DFT results

1. Pb6Mg2Ge11O30 [No. 143]: a learned potential, quasi-harmonic to first order, at constant pressure, on a structure that the potential relaxed and DFT didn't MLIP-predicted specific heat at constant pressure at 300 K 882 J/(mol K)
2. K2AuP [Cmcm]: DFT-PBEsol lowest ω_opt(Γ) (< 0 if imaginary) 47.55 cm-1, orientation-averaged linear thermal expansion coefficient α_L(300 K) 33.86 ×10⁻⁶ K⁻¹, mode-averaged Grüneisen parameter at T = 300 K 1.563, heat capacity at 300 K under constant pressure 100.24 J/(mol K), entropy at 298.15 K 170.84 J/(mol K)
3. Tm2AgIn [No. 123]: PBEsol, quasi-harmonic to first order, at constant pressure, with the electrons' part, if any constant-pressure heat capacity at 300 K calculated with PBEsol 102.0 J/(mol K)
4. HoO(OH) (holmium oxide hydroxide) [No. 31]: a learned potential, harmonic, on a structure that the potential relaxed and DFT didn't MLIP ratio of the top to the bottom of the first phonon gap (1 if gapless) 1.17, zero-point energy from a machine-learned potential 120.7 meV/atom, vibrational contribution to the entropy at T = 298 K (ML potential) 72.0 J/(mol K)
5. trigonal dilithium hexafluorozirconate (Li2ZrF6): r2SCAN+rVV10, quasi-harmonic to first order, at constant pressure C_P (r²SCAN, T = 300 K) 189.9 J/(mol K)
6. Ti3Mo2In [No. 123]: PET-OMAD, harmonic (on a structure that the potential relaxed and DFT didn't) MLIP ratio of the top to the bottom of the first phonon gap (1 if gapless) 1.03, zero-point energy from a machine-learned potential 32.4 meV/atom, vibrational contribution to the entropy at T = 298 K (ML potential) 191.4 J/(mol K), harmonic heat capacity at 298 K by a learned potential 140.4 J/(mol K)
7. SrBePH [No. 129], temperature: 300: PET-OMat, anharmonic (SCPH), at 300 K, on a structure that the potential relaxed and DFT didn't mean atomic volume at 300 K by SCPH with a machine-learned force field (MLFF) 16.41 Å^3/atom, lattice vibrational entropy at T = 300 K (SCPH, ML force field) 80.0 J/(mol K)
8. Ag2V3SeS6 [No. 189]: PBEsol+DMFT at 600 K with a fixed double counting magnetic-ion contribution to the states at the poorer edge of the DMFT gap (0 if there is no gap or a wide band sets it) 0.0 %, electronic heat capacity coefficient by DMFT 18 mJ/(mol K²)
9. ordered Al0.5Ga0.5F3 [No. 148]: DFT-PBEsol one-third of the trace of the high-frequency dielectric tensor 2.147, orientation-averaged linear thermal expansion coefficient α_L(300 K) 20.16 ×10⁻⁶ K⁻¹, linear thermal expansivity normal to the c-axis at 300 K 29.60 ×10⁻⁶ K⁻¹, mode-averaged Grüneisen parameter at T = 300 K 0.696, heat capacity at 300 K under constant pressure 79.52 J/(mol K), entropy at 298.15 K 77.40 J/(mol K)
10. half-Heusler ScAuSn [No. 216]: DFT-PBEsol lowest ω_opt(Γ) (< 0 if imaginary) 153.0 cm-1, orientation-averaged linear thermal expansion coefficient α_L(300 K) 9.864 ×10⁻⁶ K⁻¹, mode-averaged Grüneisen parameter at T = 300 K 1.686, heat capacity at 300 K under constant pressure 72.39 J/(mol K), entropy at 298.15 K 109.59 J/(mol K)
11. RuNiAl2 [No. 123]: DFT-PBEsol lowest ω_opt(Γ) (< 0 if imaginary) 167.0 cm-1, orientation-averaged linear thermal expansion coefficient α_L(300 K) 9.103 ×10⁻⁶ K⁻¹, linear thermal expansivity normal to the c-axis at 300 K 9.530 ×10⁻⁶ K⁻¹, CTE ∥ c at 300 K 8.250 ×10⁻⁶ K⁻¹, mode-averaged Grüneisen parameter at T = 300 K 1.773, heat capacity at 300 K under constant pressure 90.48 J/(mol K)
12. Hf2Al3 [Fdd2]: PBEsol, quasi-harmonic to first order, at constant pressure, with the electrons' part, if any constant-pressure heat capacity at 300 K calculated with PBEsol 115.5 J/(mol K)
13. cadmoselite (cadmium(II) selenide) (CdSe): PET-OMAD-S (machine-learned potential) lowest ω_opt(Γ) (< 0 if imaginary) 31.75 cm-1, orientation-averaged linear thermal expansion coefficient α_L(300 K) 4.075 ×10⁻⁶ K⁻¹, linear thermal expansivity normal to the c-axis at 300 K 3.270 ×10⁻⁶ K⁻¹, CTE ∥ c at 300 K 5.686 ×10⁻⁶ K⁻¹, mode-averaged Grüneisen parameter at T = 300 K 0.440, heat capacity at 300 K under constant pressure 48.24 J/(mol K); vs lab value: linear thermal expansion coefficient = 3.8 10⁻⁶/K (300 K), linear thermal expansion coefficient = 4.4 10⁻⁶/K (wurtzite, in the basal plane, 300 K), linear thermal expansion coefficient = 2.45 10⁻⁶/K (wurtzite, along c, 300 K), heat capacity = 49.4 J/(mol K) (hexagonal, point group 6mm, single crystal, 298 K)
14. AuCu3-type LuPt3: DFT-PBEsol lowest ω_opt(Γ) (< 0 if imaginary) 121.8 cm-1, orientation-averaged linear thermal expansion coefficient α_L(300 K) 9.164 ×10⁻⁶ K⁻¹, mode-averaged Grüneisen parameter at T = 300 K 2.315, heat capacity at 300 K under constant pressure 100.60 J/(mol K), entropy at 298.15 K 160.24 J/(mol K)
15. YNiGe2 [No. 63]: PET-OMAD, quasi-harmonic to first order, at constant pressure (on a structure that the potential relaxed and DFT didn't) MLIP-predicted specific heat at constant pressure at 300 K 96.0 J/(mol K)
16. RbPbF3 (rubidium lead trifluoride) [No. 62]: PET-MAD, harmonic (on a structure that the potential relaxed and DFT didn't) MLIP ratio of the top to the bottom of the first phonon gap (1 if gapless) 1, zero-point energy from a machine-learned potential 24.3 meV/atom, vibrational contribution to the entropy at T = 298 K (ML potential) 213.0 J/(mol K), harmonic heat capacity at 298 K by a learned potential 119.0 J/(mol K)
17. AlB2-type scandium diboride (ScB2): DFT-PBEsol lowest ω_opt(Γ) (< 0 if imaginary) 427.7 cm-1, orientation-averaged linear thermal expansion coefficient α_L(300 K) 5.652 ×10⁻⁶ K⁻¹, linear thermal expansivity normal to the c-axis at 300 K 4.309 ×10⁻⁶ K⁻¹, CTE ∥ c at 300 K 8.339 ×10⁻⁶ K⁻¹, mode-averaged Grüneisen parameter at T = 300 K 1.235, heat capacity at 300 K under constant pressure 48.84 J/(mol K); vs lab value: linear thermal expansion coefficient = 7.1 10⁻⁶/K (293 to 873 K, average over directions), linear thermal expansion coefficient = 4.9 10⁻⁶/K (along c, 303 to 1373 K)
18. Nd2Ti2O5Se2 [No. 139]: a learned potential, harmonic, on a structure that the potential relaxed and DFT didn't MLIP ratio of the top to the bottom of the first phonon gap (1 if gapless) 1.04, zero-point energy from a machine-learned potential 53.2 meV/atom, vibrational contribution to the entropy at T = 298 K (ML potential) 263 J/(mol K)
19. AcTe [No. 225]: PBEsol, harmonic, at constant volume constant-volume heat capacity at 298 K (PBEsol, harmonic approximation) 49.0 J/(mol K)
20. AlB2P3 [Imm2]: DFT-PBEsol orientation-averaged linear thermal expansion coefficient α_L(300 K) 3.132 ×10⁻⁶ K⁻¹, mode-averaged Grüneisen parameter at T = 300 K 0.604, heat capacity at 300 K under constant pressure 104.04 J/(mol K), entropy at 298.15 K 84.96 J/(mol K)
21. rock-salt PbSe [Fm-3m]: DFT-PBE orientation-averaged linear thermal expansion coefficient α_L(300 K) 23.59 ×10⁻⁶ K⁻¹, mode-averaged Grüneisen parameter at T = 300 K 2.440, heat capacity at 300 K under constant pressure 51.78 J/(mol K), entropy at 298.15 K 104.56 J/(mol K); vs lab value: linear thermal expansion coefficient = 19 10⁻⁶/K (rock-salt, 300 K), Grüneisen parameter = 2 (powder, 298 K, thermodynamic), heat capacity = 50.3 J/(mol K) (NaCl type, 300 K), standard entropy = 102.5 J/(mol K) (298 K)
22. Pt2Ga3 [No. 164]: DFT-PBEsol lowest ω_opt(Γ) (< 0 if imaginary) 83.24 cm-1, orientation-averaged linear thermal expansion coefficient α_L(300 K) 11.93 ×10⁻⁶ K⁻¹, mode-averaged Grüneisen parameter at T = 300 K 2.211, heat capacity at 300 K under constant pressure 123.55 J/(mol K), entropy at 298.15 K 198.35 J/(mol K)
23. Sr6In4Pb [No. 123]: a learned potential, harmonic, at constant volume, on a structure that the potential relaxed and DFT didn't harmonic heat capacity at 298 K by a learned potential 271 J/(mol K)
24. half-Heusler LiInGe [No. 216]: DFT-PBEsol lowest ω_opt(Γ) (< 0 if imaginary) 182.9 cm-1, orientation-averaged linear thermal expansion coefficient α_L(300 K) 16.91 ×10⁻⁶ K⁻¹, mode-averaged Grüneisen parameter at T = 300 K 1.315, heat capacity at 300 K under constant pressure 71.40 J/(mol K), entropy at 298.15 K 100.50 J/(mol K)
25. calcite-type lutetium orthoborate (LuBO3): PET-OMAD-S (machine-learned potential) lowest ω_opt(Γ) (< 0 if imaginary) 86.90 cm-1, orientation-averaged linear thermal expansion coefficient α_L(300 K) 10.38 ×10⁻⁶ K⁻¹, mode-averaged Grüneisen parameter at T = 300 K 1.334, heat capacity at 300 K under constant pressure 88.35 J/(mol K), entropy at 298.15 K 110.05 J/(mol K); vs lab value: linear thermal expansion coefficient = 1.5 10⁻⁶/K (calcite, along a)
26. RbLa2CuTeS3 [Cmcm], element: Rb: PBEsol, harmonic, at constant volume constant-volume heat capacity at 298 K (PBEsol, harmonic approximation) 189.6 J/(mol K)
27. rock-salt NbC [Fm-3m]: DFT-PBEsol orientation-averaged linear thermal expansion coefficient α_L(300 K) 5.637 ×10⁻⁶ K⁻¹, mode-averaged Grüneisen parameter at T = 300 K 1.939, heat capacity at 300 K under constant pressure 37.54 J/(mol K), entropy at 298.15 K 35.18 J/(mol K); vs lab value: linear thermal expansion coefficient = 6.7 10⁻⁶/K (fcc), heat capacity = 36.86 J/(mol K) (298.15 K), standard entropy = 34.98 J/(mol K) (single crystal, 298 K)
28. KScH2O [No. 123]: PBEsol, harmonic upper bound over lower bound of the lowest phononic bandgap from DFT-PBEsol (taken as 1 without a gap) 1.49, E_ZPE from PBEsol phonons 88.1 meV/atom, vibrational entropy at 298 K (PBEsol) 96.5 J/(mol K), constant-volume heat capacity at 298 K (PBEsol, harmonic approximation) 85.5 J/(mol K)
29. BaCdPF [No. 129]: self-consistent phonons (a learned potential corrected by r2SCAN, on DFT's structure as the potential relaxed it when warm) dynamical stabilization temperature (SCPH, r2SCAN-corrected potential) 0.0 K, static ω of the softest cell-doubling phonon (T = 300 K, SCPH, r²SCAN-corrected ML potential) 36 cm-1, static-limit frequency of the softest q = 0 optical phonon at 300 K from SCPH with a machine-learned force field corrected to r²SCAN 55 cm-1, static frequency of the lowest zone-center optical phonon, if polar, at 300 K (SCPH, r2SCAN-corrected potential) 55 cm-1, static ω_min in the supercell (SCPH, r2SCAN-corrected ML potential, T = 300 K) 36 cm-1, lattice vibrational entropy at T = 300 K (SCPH, ML force field corrected to r2SCAN) 144.0 J/(mol K)
30. Ba2NBr [No. 12]: DFT-PBEsol orientation-averaged linear thermal expansion coefficient α_L(300 K) 16.66 ×10⁻⁶ K⁻¹, mode-averaged Grüneisen parameter at T = 300 K 1.527, heat capacity at 300 K under constant pressure 98.44 J/(mol K), entropy at 298.15 K 176.16 J/(mol K)
31. rock-salt calcium monosulfide (CaS) [No. 225]: DFT-PBE orientation-averaged linear thermal expansion coefficient α_L(300 K) 14.30 ×10⁻⁶ K⁻¹, mode-averaged Grüneisen parameter at T = 300 K 1.496, heat capacity at 300 K under constant pressure 47.12 J/(mol K), entropy at 298.15 K 57.28 J/(mol K); vs lab value: linear thermal expansion coefficient = 13.4 10⁻⁶/K (295 to 723.15 K, high-temperature X-ray powder diffraction), heat capacity = 47.4 J/(mol K) (single crystal, 298 K), standard entropy = 13.5 cal/(mol K) (crystalline solid, 298.15 K, low-temperature calorimetry)
32. Al2BAs3 [No. 156]: DFT-PBEsol entropy at 298.15 K 150.42 J/(mol K)